formula	symmetry	system	functional	remark	result	experimental value
Sr2IBrF2	No. 99	-	r²SCAN+rVV10	-	nearest neighbours (Sr–F) 2.47 Å; nearest neighbours (Sr–Br) 3.20 Å; nearest neighbours (Sr–I) 3.40 Å	-
Cu3Ag	P4/mmm	-	DFT (r2SCAN)	-	interband ε2 (0.5 eV) 18; interband ε2 (0.75 eV) 17; interband ε2 (1 eV) 6.1; interband ε2 (1.25 eV) 2.5; interband ε2 (1.5 eV) 1.3; interband ε2 (2 eV) 5.4	-
Sr6FeN5	P63/mcm	-	DFT (r2SCAN)	-	electron mass (in the ab plane) 2.3 m_e	-
Sc2SeTe2	R-3m	+2.4% biaxial strain in the (0001) plane	sX-LDA	-	computed smallest direct gap 1.517 eV	-
amorphous Al2O3	-	F on O's site, mean over sites, Fermi level at the valence band's top, against F2 molecules and O2 molecules	hybrid DFT (HSE06)	this method failed its lab check; a learned potential made the glass	formation energy (charge +1) -2.96 eV; formation energy (charge 0) 2.45 eV	-
AlBiCl6	No. 149	-	HSE06+D3	-	volume 28.3 Å³/atom	AlBiCl6 (P21/c): volume 29.79 Å³/atom (diffraction)
Mg2ZnSSe2	No. 36	-	HSE12	-	computed smallest direct gap 3.874 eV	-
Ba6Y3Cu9O20	No. 2	-	DFT (r2SCAN)	-	volume 13.8 Å³/atom	-
ordered Ta2W0.5Mo2.5	No. 123	-	DFT (r2SCAN)	-	interband ε2 (0.5 eV) 45; interband ε2 (0.75 eV) 31; interband ε2 (1 eV) 28; interband ε2 (1.25 eV) 31; interband ε2 (1.5 eV) 26; interband ε2 (2 eV) 18	-
Cs2PaI2Br4	No. 12	-	r²SCAN+rVV10 shifted to the HSE06 gap	-	refractive index at 589 nm (at 24° from c) 1.81; refractive index at 589 nm (along b) 1.82; refractive index at 589 nm (at 23° from a) 1.86	-
CaLa2SnO6	No. 14	-	r²SCAN+U, scaled to measurement	-	energy of Mn²⁺'s emission from r2SCAN+U 1.95 eV	-
CsHfPS5	No. 2	-	r²SCAN+rVV10	-	energy above hull 0.0 meV/atom; cohesive energy 4.52 eV/atom; density 3.83 g/cm³; formation energy with spin-orbit coupling -1.217 eV/atom	-
ScAl3 (scandium trialuminide)	No. 166	lattice fixed to that of YAl3	DFT (r2SCAN)	-	phonon-limited resistivity at 300 K 27.9 μΩ cm	-
Ag2O(SeO4)	No. 58	-	r²SCAN shifted to the HSE06 gap	-	computed onset above band gap 0.02 eV; onset of direct absorption at 10 per μm 1.40 eV; direct absorption at 589 nm 6.3 per μm; efficiency of an ideal solar cell 0.5 μm thick by direct absorption 32.4 %	-
Ta2Nb3Ag	Cmmm	-	hybrid DFT (HSE06)	-	computed band gap 0.00 eV	-
La3RuZn	P-1	-	DFT (r2SCAN)	-	states at the Fermi level per eV per atom of its element (La 5d) 0.81; states at the Fermi level per eV per atom of its element (La 4f) 0.087; states at the Fermi level per eV per atom of its element (Ru 4d) 0.27; states at the Fermi level per eV per atom of its element (Zn 3d) 0.010	-